First-principles data

formula	symmetry	case	theory	remark	result	expt.
Sc6Zn2CO	Fm-3m	-	r²SCAN	-	bulk elastic modulus 104 GPa	-
LaAs2P3	P21/m, monoclinic	T = 300 K	r²SCAN	-	intragranular κ_lat along the a axis (grain size 100 nm) 1.1 W m-1 K-1; intragranular κ_lat along the b axis (grain size 100 nm) 2.7 W m-1 K-1; single-grain lattice thermal conductivity κl (c axis, 100 nm grain) 2.1 W m-1 K-1	-
Na2LiAs2	C2/m, monoclinic	-	r²SCAN	-	small-sphere absorption in water over the 400–700 nm range 8.7 μm²/μm³; small-sphere absorption in water over the 700–1350 nm range 18 μm²/μm³	-
Sc3Ir2Zn3	P-62m, hexagonal	-	r²SCAN	-	n(Sc 3d) per atom summed over filled states 2.0; centre of gravity of the occupied Sc 3d states with respect to the Fermi energy -2.47 eV; n(Ir 5d) per atom summed over filled states 8.3; centre of gravity of the occupied Ir 5d states with respect to the Fermi energy -2.87 eV; n(Zn 3d) per atom summed over filled states 10; centre of gravity of the occupied Zn 3d states with respect to the Fermi energy -7.42 eV	-
Ag3TaS4	P-43m, cubic	hydrogen in an interstitial position	r2SCAN+rVV10 with HSE06 band edges	further charges may be stable	zero-phonon transition energy for hole capture by the q = -1 defect 1.40 eV; lattice reorganization energy λ (h⁺ capture, initial q = -1) 0.19 eV; average phonon energy for hole capture in charge state -1 89 meV; classical NMP hole-capture barrier (initial charge state -1) 1.96 eV; emission maximum assuming radiative hole capture by a center of charge -1 1.21 eV; luminescence band width at 300 K for capture of a hole by the defect with charge -1 0.31 eV	-
C2HgN2	I-42d	-	HSE06+BSE	-	binding energy of the lowest zero-momentum exciton 1.583 eV; excitation energy of the lowest-lying bright excitonic state 5.124 eV; real part of the complex refractive index at 589 nm with excitonic effects 1.738	refractive index 1.645 (at 589 nm, 298 K)
PtCrHfO6	P42nm, tetragonal	-	r²SCAN	-	E_hull 82 meV/atom; cohesive energy Ec 5.74 eV atom⁻¹; mass density 8.76 g/cm^3; formation energy E_f calculated with spin–orbit coupling (SOC) -2.136 eV atom⁻¹	-
wolframite-type MgWO4	P2/c	-	r2SCAN+rVV10	-	V/N 10.8 Å^3/atom	volume 11.00 Å³/atom (diffraction)